Calculated properties

We ran SevenNet-l3i5 (machine-learned potential) on SnGa₂MgN₄ in Pmm2 (-2.4% [010] uniaxial strain) and found that its strain-induced change in total energy is 4.663 meV/atom and its σ (uniaxial, tension positive) is -4.835 GPa. When Cr₃V in Immm is calculated with r2SCAN (remark: metallic, and in good metals electrons carry most of the heat), the B/G is 1.27, the longitudinal elastic wave velocity (vl) is 5.91 km s⁻¹, the vt is 3.66 km s⁻¹, the average sound speed v_avg is 4.04 km s⁻¹, the T_Debye is 513 K and the κL,min is 1.3 W/m-K. We ran r2SCAN on Pt₇ScSi₂ in I4/mmm and found that its interband imaginary permittivity ε″ at 0.5 eV is 64, its interband imaginary permittivity ε″ at 0.75 eV is 45, its interband imaginary permittivity ε″ at 1 eV is 27, its interband imaginary permittivity ε″ at 1.25 eV is 22, its interband imaginary permittivity ε″ at 1.5 eV is 23 and its interband imaginary permittivity ε″ at 2 eV is 27. We ran r²SCAN+rVV10 on TiAl₃(112) on a ferroelectric orthorhombic HfO₂(110) substrate, fit 2 and found that its minimum interfacial distance is 1.89 Å and its interface dipole (ID) is 1.48 eV. We ran r2SCAN on AgSr₂Si₃ in Fddd and found that its average Bader volume of Sr is 19.6 Å^3, its average Bader volume of Ag is 26.4 Å^3 and its average Bader volume of Si is 26.0 Å^3. When Zn₂PbS₃ in P3m1 is calculated with MACE-MPA-0 (machine-learned potential), the enthalpy of formation is -0.6 eV atom⁻¹. We ran r²SCAN+U on AmCr₂LaO₆ in Pmc2₁ and found that its mh* (∥ c) is 7.3 mₑ, its effective mass of holes in the b direction is 15 mₑ and its hole effective mass along the a axis is 19 mₑ. We ran revM06 on ordered Ga₀.₅Al₁.₅NP in Pm (+1.5% [001] uniaxial strain) and found that its calculated band-gap energy is 2.9 eV. When VSc₂B₆ in P6/mmm is calculated with r2SCAN, the log-log slope of magnetic moment versus volume is 4.08 and the K is 208 GPa. We ran WC on CdSrSi in P6₃/mmc and found that its lowest q = 0 optical phonon frequency ν_opt (minus sign if imaginary) is 28.14 cm^-1. When K2NaLiTeSe in I212121 is calculated with r²SCAN+D4 (remark: doubtful), the hole eff. mass (directional harmonic avg.) is 0.861 mₑ. When ordered Sn₀.₂₅Si₀.₇₅O₂ in Pmmm is calculated with HSE06+BSE, the index of refraction n at a wavelength of 589 nm accounting for electron-hole attraction is 1.887. When Se_{Br} in WCl₃Br in C2/m (substitution level 1/6) is calculated with LDA (remark: doubtful), the net spin magnetic moment per cell is 0.018 μB and the largest local spin magnetic moment μ_spin is 0.003 μB. When CuAuCs₂Se₂ in C2/m is calculated with LDA, the calculated band-gap energy is 1.6 eV. When MnBaPoO₆ in P312 is calculated with r2SCAN, the effective mass of holes in the a–b plane is 22 mₑ and the mh* (∥ c) is 17 mₑ. We ran r2SCAN on CaPd4P2 in Cmmm and found that its elastic shear modulus is 46.8 GPa, its tensile modulus is 126 GPa, its Poisson coefficient is 0.34, its mass per unit volume is 7.82 g/cm3, its K is 131 GPa and its elastic anisotropy index Aᵁ is 0.75. When PtRh₄Ti₅ in P4/mmm is calculated with r2SCAN, the density of states at the Fermi level with spin-orbit coupling is 0.81 per eV per atom and the SOC-corrected cohesive energy is 5.76 eV atom⁻¹. We ran r2SCAN on Co₂FeB in Pnma (evaluated at temperature T = 600 K) and found that its cubic anharmonic force as a percentage of the harmonic force at classical thermal displacements is 21, its Γ_4ph as a percentage of Γ_total for heat-carrying phonons is 11 and its percentage contribution of tunneling to thermal conductivity is 8. When P-4m2 InGaP2(112) [zincblende (110)] on P-4m2 Ga2AsP(100) [zincblende (110)], fit 3 is calculated with HSE06 (remark: not checked against measurements), the VBM of InGaP₂ relative to Ga₂AsP is -0.15 eV and the CBM of InGaP₂ relative to Ga₂AsP is -0.12 eV. When ZnAu₅La in I4̄m2 is calculated with r2SCAN, the unscreened plasma frequency is 4.11 eV, the Fermi-surface rms average of vF is 5.91 ×10⁵ m/s, the interconnect figure of merit ρλ is 17.9 ×10⁻¹⁶ Ω m², the minimum plasma frequency is 4.11 eV, the maximum plasma frequency is 4.12 eV and the electrical resistivity times electron mean free path (ρ·λ) for transport along the best axis is 17.0 ×10⁻¹⁶ Ω m². When CuMoTi₂ in Fm3̄m is calculated with PBEsol, the electronic density of states near the Fermi level (within about 0.2 eV) is 0.787 states/eV per atom, the mean Fermi velocity ⟨vF⟩ is 3.672 10⁵ m/s, the modulus of rigidity (Hill average) is 66.93 GPa, the Young's modulus (Voigt–Reuss–Hill average) is 177.5 GPa, the elastic stiffness coefficient c11 is 240.4 GPa and the elastic stiffness coefficient c12 is 134.9 GPa. We ran HSE06 on ordered Cs₀.₂₅Rb₀.₂₅K₀.₅H in I4/mmm and found that its calculated band-gap energy is 3.3 eV. When scheelite-type BaWO4 in I41/a (+2% biaxial strain in the (100) plane, other dimensions held) is calculated with HSE06+BSE, the ground-state direct-exciton binding energy is 2.143 eV, the spectral position of the lowest-energy bright exciton is 4.582 eV and the index of refraction n at a wavelength of 589 nm accounting for electron-hole attraction is 1.898. Measurements on unstrained BaWO4 (I41/a) find a refractive index of 1.84. We ran PBE0 on the (Mg_{Ga} + In_{Ga}) complex in β-Ga₂O₃ in C2/m and found that its trap level Et − Ev (+/0) is 0.88 eV and its trap level Et − Ev (0/-) is 1.19 eV. When CuKF₂ in R3̄m is calculated with HSE06, the mass per unit volume is 2.703 g/cm3, the mean NN distance is 2.023 Å, the lattice parameter a is 3.976 Å, the cell length c is 18.93 Å and the mean distance between the potassium site and the 6 closest atoms is 2.660 Å. We ran r2SCAN on Ru₃WSc₂ in Cmmm and found that its real part of the dielectric function at 633 nm is 9.9 and its imaginary permittivity ε″ at 633 nm is 34. We ran r2SCAN on Ru₇Ti₆Mg(123̄2) in R3̄ and found that its E_surf is 2.9 J/m². We ran HSE06 on HgCuTl₂I₆ in C2/m and found that its size of the largest magnetic moment inside any copper atomic sphere is 0.37 μB. When Fe2Pt8Ag in C2/m is calculated with r2SCAN, the Fermi-level DOS projected onto Fe 3d orbitals (per eV per Fe atom) is 0.63, the Fermi-level DOS projected onto Pt 5d orbitals (per eV per Pt atom) is 0.60 and the Fermi-level DOS projected onto Ag 4d orbitals (per eV per Ag atom) is 0.13. We ran r²SCAN+U on CuCa₂O₂Cl₂ in I4/mmm and found that its dNN(Cu–O) is 1.93 Å, its dNN(Ca–O) is 2.48 Å and its dNN(Cu–Cl) is 2.74 Å. When Pd₁₂Mg₃Sc in P4/mmm is calculated with r2SCAN, the unscreened plasma frequency is 4.50 eV, the Fermi-surface rms average of vF is 3.81 ×10⁵ m/s, the interconnect figure of merit ρλ is 11.4 ×10⁻¹⁶ Ω m², the minimum plasma frequency is 3.92 eV, the maximum plasma frequency is 4.76 eV and the electrical resistivity times electron mean free path (ρ·λ) for transport along the best axis is 10.5 ×10⁻¹⁶ Ω m². When Sc₄ON in Imma is calculated with r2SCAN (remark: metallic, and in good metals electrons carry most of the heat), the B/G is 1.83, the longitudinal elastic wave velocity (vl) is 7.21 km s⁻¹, the vt is 4.05 km s⁻¹, the average sound speed v_avg is 4.51 km s⁻¹, the T_Debye is 537 K and the κL,min is 1.4 W/m-K.